As measured, AgBiS2 (alloy, Fm-3m) has a band gap of 0.98 eV (295 K, UV-Vis-NIR absorption). hybrid DFT (HSE06) predicts that silver bismuth sulphide in R-3m has a calculated energy band gap of 1.08 eV.
DFT (r2SCAN) gives As2NbTi3 in Immm a formation enthalpy of -0.88 eV/atom.
TASK gives Ba2F7Ga in C2/m a calculated TASK lowest direct band gap minus fundamental band gap of 0.05 eV.
VASP (PBEsol) predicts that Nb-doped WS2 (10^20.6 cm⁻³) grown at 1100 °C with an anion share of 0.4 has a log₁₀(p/cm⁻³) of 20.60, an acceptor energy level of 0.110 eV, a log10 of the solubility limit in cm⁻³ of 20.71 and a chemical potential excess over saturation of -0.0786 eV.
DFT (r2SCAN) predicts that AsOTbZn in P4/nmm has a D_calc of 7.58 g/cc and a formation energy with respect to competing phases of -45 meV per atom.
hybrid DFT (HSE06) gives Ag2BiNaO4 in P2/c a calculated minimum vertical gap between the valence and conduction bands of 1.19 eV.
DFT (r2SCAN) gives lithium aluminum hexafluoride in R-3 a calculated minimum vertical gap between the valence and conduction bands of 9.45 eV.
r2SCAN+D4 gives mercuric molybdate in C2/c a formation enthalpy of -1.61 eV/atom.
DFT (PBE) predicts that CaZnO2 in R-3m has a calculated energy band gap of 2.89 eV.
PET-OMat-S (machine-learned potential) predicts that AlB2-type zirconium boride (remark: without LO-TO splitting) has a top zone-centre optical mode of 749 cm⁻¹.
In experiments on unstrained SiC (3C, F-43m), the smallest direct gap is 6.0 eV (298 K). DFT (PBEsol) predicts that 2H-carborundum in P6_3mc (under +2.25% shear between [0001] and [11-20]) has a calculated Eg^dir of 3.872 eV.
hybrid DFT (HSE06) predicts that pyrite-type ruthenium diselenide has a calculated minimum vertical gap between the valence and conduction bands of 1.38 eV.
DFT (r2SCAN) gives Os2U2W in Cmcm (spin-restricted) a formation enthalpy of -0.07 eV/atom.
Measurements on Nb2O5 (phase not stated) find a density of 4.47 g/cm³ (given as specific gravity) and a cohesive energy of 6.79 eV per atom. r2SCAN+rVV10 predicts that R-diniobium pentoxide has a D_calc of 4.53 g/cc, a formation energy with respect to competing phases of 29 meV per atom and an E_coh of 6.87 eV/atom.
vdW-DF-cx gives bismuth(III) fluoride in Imm2 a net spin moment of 0.00 Bohr magnetons per atom.
r2SCAN+U predicts that LaO4SrV in C2 has a D_calc of 5.97 g/cc and a formation energy with respect to competing phases of -19 meV per atom.
DFT (LDA) gives rocksalt tin monoarsenide an electronic density of states near the Fermi level (within about 0.2 eV) of 0.308 states/eV per atom and a Fermi velocity averaged over the Fermi surface of 15.22 10⁵ m/s.
DFT (r2SCAN) gives GeSi in Ama2 a lowest optical-branch frequency at the BZ center (negative for an imaginary mode) of 71.62 cm⁻¹.
r2SCANh predicts that As2Cu4P6Si in P-1 has a calculated minimum vertical gap between the valence and conduction bands of 1.81 eV and a D_calc of 4.62 g/cc.
DFT (r2SCAN) gives CoSe4SnZn in I-42m a maximum altermagnetic splitting ΔE_max of 0.38 eV, an avg. altermagnetic splitting ΔE_avg of 0.090 eV and a stabilization energy of the best altermagnetic state over the best non-altermagnetic state of 0.0 meV per magnetic atom.
hybrid DFT (HSE06) predicts that RbLuTe2 in R-3m has a calculated minimum vertical gap between the valence and conduction bands of 2.96 eV.
GLLB-SC gives GeHfO8Zr2 in Cm (constrained to the Zr2TiGeO8 lattice) a calculated energy band gap of 6.63 eV.
r2SCANh predicts that GaP3Sr3 in Cmce has a net spin moment of 0.00 Bohr magnetons per atom.
DFT (r2SCAN) predicts that CoGe2La in R-3m (element: Co) has an average screening-induced shift of the cobalt 2p3/2 level of -0.29 eV.